Computed values

FeGe2 [C2/m]; PET-OMat-S (machine-learned potential); min. optical phonon freq. at Γ (imag. as negative) 112.2 cm-1
Ag₂ZnSiO₄ [Pc], +3% biaxial strain in the (001) plane; revPBE0; calculated smallest valence-to-conduction band gap at the same k-point 2.993 eV
SrIn(BF₄)F₂ [P1]; r2SCAN+rVV10 and r2SCAN; peak center of the strongest Raman line 774 cm-1; Raman peak area percent (strongest line) 17; absolute Raman efficiency of the dominant peak 9.6 ×10⁻⁹ per cm per sr; total Raman scattering efficiency 57 ×10⁻⁹ per cm per sr; isotropic average of the electronic dielectric tensor 2.37
film of HfMo₂ on InAlAs₂(110); r2SCAN; interface energy per unit area 0.66 J m⁻²
YBCO-124 (Ba2YCu4O8); HSE06+D3; net magnetization 0.07 μB per atom
LiFeAs₂O₇ [C2]; r2SCAN+U; hole effective mass at 23° from [101] 1.8 m₀; hole effective mass along the b axis 6.9 m₀; hole effective mass at 3° from [101̄] 21 m₀
VNi₁₅Al₄ [P4/mmm]; r2SCAN; nearest-neighbour spacing d(Ni–Ni) 2.46 Å; d_NN(V–Ni) 2.46 Å; d_NN(Ni–Al) 2.48 Å
V₂Mo₂O₁₁ [R3̄m]; r2SCAN+U; B_0 52 GPa
Sc4Si [Cmcm]; r2SCAN; cell volume per atom 22.8 Å³ per atom
SrAs₂O₆ [P6₃/mcm], (101̄1) slab, O termination above O and As; r2SCAN; energy of occupied surface states above the valence band maximum 0.58 eV; mean tensile surface stress (τ_11 + τ_22)/2 1.0 N/m
SrAgP [P6₃/mmc], hydrogen in an interstitial position (Hᵢ), in the growth that favours it most; r2SCAN with HSE06 band edges (remark: further charges may be stable); defect formation energy E^f for a mid-gap Fermi level 0.99 eV
LaCoHf₂N₄ [P2/c]; r2SCAN; cell volume per atom 13.1 Å³ per atom
Sr₂YBiCu₂O₇ [Ima2]; r2SCAN+U; E above hull 29 meV per atom; theoretical density 6.57 g/cm³; formation enthalpy with spin-orbit coupling -2.207 eV per atom
CsTaBr₆ [F4̄3m]; r2SCAN+rVV10; E above hull 31 meV per atom; cohesive energy (E_coh) 3.59 eV per atom; theoretical density 4.45 g/cm³; formation enthalpy with spin-orbit coupling -1.337 eV per atom
Sr₂LaGaSe₅ [Cmc2₁]; r2SCAN+rVV10; B_0 42 GPa
ZnGa4 [P-421c]; r2SCAN; Bader volume averaged over Zn sites 15.7 Å³; Bader volume averaged over Ga sites 18.4 Å³
WFe [P63/mmc], (10-12) surface; r2SCAN; electron work function 4.41 eV
MnRu₅Ga₄ [P4/mmm]; r2SCAN; ρλ product along the least favorable axis 53.4 ×10⁻¹⁶ Ω m²
ScHfP₂ [I4₁/amd]; r2SCAN; zz component of the Sc electric-field-gradient tensor in its principal axis system 0.69 ×10²¹ V/m²; EFG asymmetry parameter η at the Sc site 0.00; Sc quadrupolar coupling constant C_Q (absolute value) 3.66 MHz; highest nuclear quadrupole resonance frequency of scandium 0.785 MHz; zz component of the Hf electric-field-gradient tensor in its principal axis system -1.40 ×10²¹ V/m²; EFG asymmetry parameter η at the Hf site 0.00
Pt5Ga3 [Cmmm], pH: 7; a Pourbaix diagram (r2SCAN, with tabulated energies of ions and oxides); energy above the Pourbaix hull at pH = 7 and E = 1.23 V 1.93 eV per atom; dissolved plus gaseous atom fraction on an O- and H-free basis (pH = 7, E = 1.23 V) 0.00 %; Pilling–Bedworth ratio for the O-containing solids formed at pH 7 and 1.23 V 2.0
BaMg₂F₆ [P4/mmm]; r2SCAN (remark: without LO-TO splitting); ω_max(Γ) 644 cm-1
NaCu(SO₄)F [C2/c]; r2SCAN (remark: without LO-TO splitting); ω_max(Γ) 1191 cm-1
Al₄CO₄ [Cmc2₁], +1% uniaxial strain along [100], other dimensions held; r2SCANh; calculated band-gap energy 5.01 eV
Al₂MoO₆ [P4₂/mnm]; r2SCAN; B_0 234 GPa